compound, symmetry, method, result, experiment
hexagonal ZnO(0001)A covered by ε-GaSe(0001), -, r²SCAN+rVV10, separation work 0.467 J/m²; shortest distance across the interface 2.85 Å; interface dipole Δ -0.678 eV, -
AgCaSb, P21/m, r²SCAN+rVV10, volume per atom 24 Å3/atom, AgCaSb (Pnma): volume 24.75 Å³/atom (diffraction)